Computed values

Compound & Symmetry & Case & Method & Remark & Result & measured \\
\hline
NdYbHf2Si8C3N11 & P1, no. 1 & - & r²SCAN & - & ρ 6.14 g cm⁻³; energy above the lowest-energy combination of other phases 13 meV/atom & - \\
YHfRh2 & P4/mmm & - & r²SCAN & - & ⟨q_Bader⟩(Y) 1.62 e; ⟨q_Bader⟩(Hf) 1.57 e; ⟨q_Bader⟩(Rh) -1.60 e & - \\
MgV2O6 & P21, no. 4 & - & r²SCAN & - & distance to the convex hull 111 meV/atom; E_coh 5.69 eV/atom; ρ 3.66 g cm⁻³ & - \\
Sr2Pt2Sb & C2/c, no. 15 & - & r2SCAN+rVV10 & - & total DOS at the Fermi energy calculated with SOC 0.47 per eV per atom & - \\
double perovskite LiSr2ReO6 & I4/m, no. 87 & p-type conduction & r2SCAN+SOC & - & absolute Seebeck coefficient S(T = 300 K) at doping level N = 1e+18 cm⁻³ 779 μV K⁻¹; absolute Seebeck coefficient S(T = 300 K) at doping level N = 1e+19 cm⁻³ 580 μV K⁻¹; absolute Seebeck coefficient S(T = 300 K) at doping level N = 1e+20 cm⁻³ 382 μV K⁻¹; absolute Seebeck coefficient S(T = 300 K) at doping level N = 1e+21 cm⁻³ 188 μV K⁻¹ & - \\
KUI2Br8 & P-1 & - & HSE & - & calculated minimum direct band gap 2.04 eV & - \\
Ca2P2Se6 & P21/c, no. 14 & - & r2SCAN+rVV10 & - & mean atomic volume 24.7 Å3/atom & volume = 24.90 Å³/atom (diffraction) \\
MgLaGa2Al & I-4m2 & (100) surface, 8.6 Å film & GGA-PBEsol & - & electronic DOS in a window of about ±0.2 eV centered on the Fermi energy 0.577 states/eV per atom & - \\
LiGa (111) grown on WS2 (0001) & - & - & r2SCAN+rVV10 & this method failed a lab check: work of separation & interface separation energy 0.52 J/m^2 & - \\
beta-Sr2GeN2 & - & - & N12-SX & - & calculated electronic band gap 0.00 eV & - \\
CuMnBr5 & C2/c, no. 15 & - & r2SCAN+U+rVV10 & - & Cu 3d PDOS per atom integrated over occupied states 9.5; occupied Cu 3d band center relative to the Fermi level -3.70 eV; Mn 3d PDOS per atom integrated over occupied states 5.2; occupied Mn 3d band center relative to the Fermi level -4.06 eV; Br 4p PDOS per atom integrated over occupied states 5.4; occupied Br 4p band center relative to the Fermi level -2.26 eV & - \\
Mg2V2O7 & P-1 & electrons & r2SCAN+SOC & The electrons are so heavy that they may hop rather than move in bands, which the calculation assumes & absolute Seebeck coefficient S(T = 600 K) at doping level N = 1e+18 cm⁻³ -797 μV K⁻¹; absolute Seebeck coefficient S(T = 600 K) at doping level N = 1e+19 cm⁻³ -598 μV K⁻¹; absolute Seebeck coefficient S(T = 600 K) at doping level N = 1e+20 cm⁻³ -400 μV K⁻¹; absolute Seebeck coefficient S(T = 600 K) at doping level N = 1e+21 cm⁻³ -203 μV K⁻¹ & - \\